Q: What does DFT (r2SCAN) give for In4NP2Sb in P-4m2, #115?
A: The lowest zone-centre optic mode frequency (negative when imaginary) is 38.30 1/cm.

Task: estimate the DFT (r2SCAN) result for CaCO3 in P21.
Answer: electron effective mass 1.80 mₑ

Task: estimate the DFT (r2SCAN) result for the Sc4BS3(010) surface in Cmmm, #65 (top layer Sc, then 2 S).
Answer: work function 2.8 eV

Q: What does r2SCAN+rVV10 give for MgSiN2(010) (Pna2_1) covered by Rh(110) (Fm-3m)?
A: The shortest interatomic distance across the interface is 2.04 Å and the dipole potential step across the interface is 0.44 eV.

Task: estimate the DFT (r2SCAN) result for Sr4Ag2N in I4/mmm.
Answer: heat of formation -0.4 eV/atom

Task: estimate the DD-RSH-CAM result for the Ga_Sc defect in Ga3ScN4 in Cm, #8.
Answer: zero-phonon line for electron capture in charge state +1 3.45 eV, lattice relaxation energy for electron capture by the +1 charge state 0.74 eV, average phonon energy ⟨ħω⟩ for electron trapping at a defect of charge +1 63 meV, S (Huang–Rhys, lower bound) for e⁻ capture at q = +1 11.7, classical energy barrier to non-radiative electron capture by the defect in charge state +1 2.50 eV and emission maximum assuming radiative electron capture by a center of charge +1 2.71 eV

Task: estimate the DFT (r2SCAN) result for Pt4PdRh3 in I4/mmm, #139.
Answer: unscreened plasma frequency 6.36 eV, RMS Fermi velocity 4.10 ×10⁵ m/s, ρ_0 × λ 5.97 ×10⁻¹⁶ Ω m², minimum plasma frequency 5.77 eV, ω_p,max 6.64 eV and ρ × λ (best axis) 5.45 ×10⁻¹⁶ Ω m²

Experimentally, unstrained ScVO4 (I41/amd) has an optical gap of 3.49 eV (77 K, lowest band of the luminescence excitation spectrum).
Q: What does DFT (r2SCAN) give for scheelite-type ScVO4 in I41/a (+0.75% biaxial strain in the (001) plane)?
A: The calculated direct band gap is 2.760 eV.